First-principles data

Compound  Space group  Case  Theory  Result  measured
orthorhombic Al5 Hf2 Ni3  Cmc2₁, #36  -  r2SCAN  energy above the hull (EAH) 53 meV per atom; cohesive energy per atom 5.07 eV per atom; density of states at the Fermi level 0.37 per eV per atom; Sommerfeld parameter γ from the bare DOS at EF 8.8 mJ/(mol K²); density ρ 7.47 g cm⁻³; formation enthalpy with spin-orbit coupling -0.606 eV per atom  -
tetragonal Ru1 Sc2  I4/mmm, #139  -  r2SCAN  energy above the hull (EAH) 0.0 meV per atom; cohesive energy per atom 5.29 eV per atom; density of states at the Fermi level 0.12 per eV per atom; Sommerfeld parameter γ from the bare DOS at EF 0.87 mJ/(mol K²); density ρ 5.33 g cm⁻³  -
wurtzite BeO  -  -  r2SCAN  αV/3 (300 K) 4.479 10⁻⁶/K; average Grüneisen parameter at 300 K 0.959; isobaric heat capacity at 300 K 25.78 J/(mol K); entropy S at T = 298.15 K 13.768 J/(mol K)  linear thermal expansion coefficient = 8 10⁻⁶/K (ceramic, sintered substrate), Grüneisen parameter = 1.27 (bromellite, 298 K), heat capacity = 25.6 J/(mol K) (298.15 K, evaluated compilation), standard entropy = 13.77 J/(mol K) (bromellite, 298 K)
tetragonal Fe1 P1 Pd1(100) slab  P4/nmm, #129  10.8 Å thick film  PBEsol+DMFT  electronic specific-heat coefficient γ 32.67 mJ/(mol K²)  -
LaPtSi  P-6m2  -  r2SCAN  energy above the hull (EAH) 33 meV per atom; cohesive energy per atom 5.98 eV per atom; density of states at the Fermi level 0.65 per eV per atom; Sommerfeld parameter γ from the bare DOS at EF 4.59 mJ/(mol K²); density ρ 8.93 g cm⁻³; formation enthalpy with spin-orbit coupling -1.211 eV per atom  -
monoclinic Ca1 S4 Sc2 Y1  P2/m, #10  -  r2SCAN  energy above the hull (EAH) 37 meV per atom; cohesive energy per atom 5.47 eV per atom; density of states at the Fermi level 0.47 per eV per atom; Sommerfeld parameter γ from the bare DOS at EF 8.80 mJ/(mol K²); density ρ 3.67 g cm⁻³  -
CuPS3  C2/m  -  r2SCAN+rVV10  energy above the hull (EAH) 58 meV per atom; cohesive energy per atom 3.63 eV per atom; density of states at the Fermi level 0.34 per eV per atom; Sommerfeld parameter γ from the bare DOS at EF 4.05 mJ/(mol K²); density ρ 3.35 g cm⁻³  -
orthorhombic Hg1 Rb1 Te1  Imm2, #44  -  r2SCAN+rVV10  energy above the hull (EAH) 43 meV per atom; cohesive energy per atom 2.07 eV per atom; density of states at the Fermi level 0.02 per eV per atom; Sommerfeld parameter γ from the bare DOS at EF 0.15 mJ/(mol K²); density ρ 6.58 g cm⁻³; formation enthalpy with spin-orbit coupling -0.717 eV per atom  -
trigonal Cs1 K2 O8 P2 Sc1  P-3m1, #164  -  r2SCAN  vibrational contribution to the entropy at 50 K 34 J/(mol K); vibrational contribution to the entropy at 100 K 102 J/(mol K); vibrational contribution to the entropy at 200 K 223 J/(mol K); vibrational contribution to the entropy at 298 K 315 J/(mol K); vibrational contribution to the entropy at 600 K 514 J/(mol K); vibrational contribution to the entropy at 1000 K 679 J/(mol K)  -
hexagonal Al3 Zr4  P6/mmm, #191  -  r2SCAN  vibrational contribution to the entropy at 50 K 10.5 J/(mol K); vibrational contribution to the entropy at 100 K 52.5 J/(mol K); vibrational contribution to the entropy at 200 K 137.2 J/(mol K); vibrational contribution to the entropy at 298 K 198.1 J/(mol K); vibrational contribution to the entropy at 600 K 315.0 J/(mol K); vibrational contribution to the entropy at 1000 K 403.2 J/(mol K)  -
tetragonal Co1 Ga1 Ge1  P4/nmm, #129  (001) plane strained biaxially by +2.4%, remaining dimensions unchanged  PBEsol+DMFT  electronic specific-heat coefficient γ 8.313 mJ/(mol K²)  -
CuZn2  Cmcm  -  r2SCAN  energy above the hull (EAH) 26 meV per atom; cohesive energy per atom 2.37 eV per atom; density of states at the Fermi level 0.23 per eV per atom; Sommerfeld parameter γ from the bare DOS at EF 1.65 mJ/(mol K²); density ρ 8.34 g cm⁻³  CuZn2 (danbaite, cubic): density = 7.36 g/cm³ (calculated from cell, X-ray)
tetragonal C1 Co2 In1 Rh1  P4/mmm, #123  same cell size and shape as MgRhCo₂C  PBEsol+DMFT  electronic specific-heat coefficient γ 8.080 mJ/(mol K²)  -
Nb3As  Pm-3n  -  PBEsol+DMFT  electronic specific-heat coefficient γ 4.076 mJ/(mol K²)  -
hexagonal Ge3 Sc5  P6₃/mcm, #193  -  r2SCAN, quasi-harmonic to first order, at constant pressure, with the electrons' part, if any  CP (r²SCAN, T = 300 K) 192.0 J/(mol K)  -
Sc3SbTe2  R-3m  element: Te  r2SCAN+rVV10, harmonic  band-edge frequency ratio f_upper/f_lower of the first phononic bandgap calculated with r2SCAN (1 if no gap exists) 1.22; DFT-r2SCAN zero point energy 27.7 meV per atom; S_vib(298 K, r2SCAN) 216.0 J/(mol K); centroid of the Te-projected phonon DOS calculated with r2SCAN 113 cm^-1; mean force constant of Te (r2SCAN) 109 N/m; RMS displacement of Te along one axis at 0 K (r2SCAN) 0.0367 Å  -
tetragonal Au1 Pt9 Ti2  P4/mmm, #123  -  r2SCAN  energy above the hull (EAH) 1 meV per atom; cohesive energy per atom 5.98 eV per atom; density of states at the Fermi level 0.70 per eV per atom; Sommerfeld parameter γ from the bare DOS at EF 19.9 mJ/(mol K²); density ρ 18.52 g cm⁻³; formation enthalpy with spin-orbit coupling -0.630 eV per atom  -
orthorhombic Hf2 O7 Zn3  Cmc2₁, #36  -  r2SCAN, harmonic  band-edge frequency ratio f_upper/f_lower of the first phononic bandgap calculated with r2SCAN (1 if no gap exists) 1.04; DFT-r2SCAN zero point energy 59.7 meV per atom; S_vib(298 K, r2SCAN) 266 J/(mol K)  -
Ca2RuPtN  P4/mmm  -  r2SCAN  energy above the hull (EAH) 134 meV per atom; cohesive energy per atom 4.85 eV per atom; density of states at the Fermi level 0.39 per eV per atom; Sommerfeld parameter γ from the bare DOS at EF 4.65 mJ/(mol K²); density ρ 7.25 g cm⁻³; formation enthalpy with spin-orbit coupling -0.636 eV per atom  -
hexagonal Ba1 Cu2 Ni3  P6/mmm, #191  -  PBEsol+DMFT  electronic specific-heat coefficient γ 20.190 mJ/(mol K²)  -
monoclinic N3 Nb1 Ti1 Zr1(010) slab  C2/c, #15  4.7 Å thick film  PBEsol+DMFT  electronic specific-heat coefficient γ 8.436 mJ/(mol K²)  -
cubic Co2 Ti1 Zr1  Fm-3m, #225  -2.4% (111) biaxial strain  PBEsol+DMFT  electronic specific-heat coefficient γ 19.248 mJ/(mol K²)  -
hexagonal Co2 Ni1 Pd1(11-20) slab  P-6m2, #187  5.1 Å thick film  PBEsol+DMFT  electronic specific-heat coefficient γ 171.72 mJ/(mol K²)  -
cubic In1 Ir1 Mg1 Rh1  F-43m, #216  -  r2SCAN  energy above the hull (EAH) 21 meV per atom; cohesive energy per atom 4.64 eV per atom; density of states at the Fermi level 0.29 per eV per atom; Sommerfeld parameter γ from the bare DOS at EF 2.72 mJ/(mol K²); density ρ 11.51 g cm⁻³; formation enthalpy with spin-orbit coupling -0.454 eV per atom  -